| Formula | Space group | Case | Functional | Remark | Result | lab value |
|---|---|---|---|---|---|---|
| tetratantalum hafnium pentacarbide (HfTa4C5) | C2/m | (100) face, 9.1 Å thick film | r²SCAN | - | work function 4.49 eV | - |
| Hg2SiTe4 | I-4 | - | r²SCAN | - | electronic permittivity by r2SCAN 11.38 | - |
| SiO2 | Fd-3m | - | HSE06 | - | computed least direct gap 7.17 eV; density 1.97 g/cm³; energy above competing phases 12 meV/atom | density = 2.2 g/cm³ (β-cristobalite); SiO2 (P42/mnm): optical gap = 8.75 eV (single crystal, 290 K, optical absorption threshold) |
| face-centered cubic lithium metal | - | ε_biax = +3.6% in the (110) plane | PBEsol | - | electron-phonon coupling constant λ 0.340; electrons' mean free path at 300 K 11.67 nm | unstrained Li (phase not stated): electron–phonon coupling constant = 0.41 (empirical, from tunnelling, Tc and specific heat) |
| LiCuO2 | C2/m | - | r²SCAN | - | energy of formation -1.25 eV per atom | - |
| AgNi | P-3m1 | - | LDA | - | computed band gap 0.00 eV | - |
| SrGaSiH | P3m1 | +1.2% biaxial strain in the (0001) plane | PBEsol | - | bulk modulus 51 GPa | - |
| LiYGa | Immm | - | PBE | - | density 4.30 g/cm³; energy above competing phases 98 meV/atom; cohesive energy 3.16 eV/atom; states at Fermi level 0.92 per eV per atom | - |
| 3C-SiC | F-43m | -1% uniaxial strain along [001] | Tersoff (force field) | - | energy relative to the unstrained cell 0.985 meV/atom; uniaxial stress, positive in tension -3.031 GPa | - |
| Hf2ZrC3 | P-3m1 | - | PBEsol | - | density of states within about 0.2 eV of the Fermi level 0.144 states/eV per atom; Drude plasma energy (mean over directions) 3.406 eV; Drude plasma energy (in the basal plane) 3.400 eV; Drude plasma energy (along c) 3.419 eV; resistivity times mean free path, ρλ (mean over directions) 28.56 10⁻¹⁶ Ω m²; resistivity times mean free path, ρλ (in the basal plane) 28.86 10⁻¹⁶ Ω m² | - |
| perovskite LiNiH3 | - | - | PBEsol | - | resistivity at 300 K 4.7 μΩ cm | - |
| ZrWAlC | P-6m2 | - | PBEsol | - | elastic constant C33 285.6 GPa; elastic constant C44 124.3 GPa; Poisson's ratio (Hill average) 0.241; longitudinal speed of sound in a polycrystal 6.000 km/s; transverse speed of sound in a polycrystal 3.504 km/s; elastic Debye temperature 471.8 K | - |
| ZrCoBi | F-43m | - | HSE06 | - | computed band gap 1.33 eV | - |
| Zr2As | C2/m | - | r²SCAN | - | density 6.98 g/cm³; energy above competing phases 116 meV/atom; cohesive energy 5.68 eV/atom; states at Fermi level 0.54 per eV per atom | - |
| NaTl2AlF6 | Fm-3m | - | G0W0 with spin-orbit coupling | - | computed band gap 7.24 eV | - |
| Na2NiTcO4 | P2/m | - | r2SCAN+U | the magnetic order is undecided | largest atomic moment 1.69 μB; magnetisation 0.00 T; lead of parallel spins over the best other order -37 meV per magnetic atom | - |
| LuMn3B2 | P6/mmm | - | r²SCAN | - | largest atomic moment 2.29 μB; magnetisation 1.08 T; size of the spin polarisation at Fermi level 37 %; lead of parallel spins over the best other order 47 meV per magnetic atom | - |
| NiIn2(101) surface | I4/mcm | 8.4 Å thick film | PBE | - | mean distance to the nearest neighbour 2.640 Å; distance between the film's outermost nuclei 7.089 Å; shortest distance between two atoms 2.593 Å | - |
| Ni2RhPtSi2 | P-62m | - | r²SCAN | - | density 10.61 g/cm³; cohesive energy 5.60 eV/atom; states at Fermi level 0.40 per eV per atom | - |
| Ba3Ca3SnBi2 | P-62m | - | r2SCAN+rVV10 | - | density 5.21 g/cm³; energy above competing phases 51 meV/atom; cohesive energy 3.36 eV/atom; states at Fermi level 0.53 per eV per atom | - |
| Ir2B3 | Cm | spin-paired calculation | r²SCAN | - | energy of formation -0.12 eV per atom | - |
| Zr2SiH | I4/mcm | - | PBEsol | - | volume 14.7 Å³ per atom | - |
| anatase (titanium dioxide) | - | ε_biax = +4.5% in the (110) plane | PBEsol | - | volume 11.8 Å³ per atom | unstrained TiO2 (I41/amd): volume = 11.36 Å³/atom (diffraction) |
| CsYW2O8 | Pccm | - | HSE06 | - | energy of formation -2.57 eV per atom | - |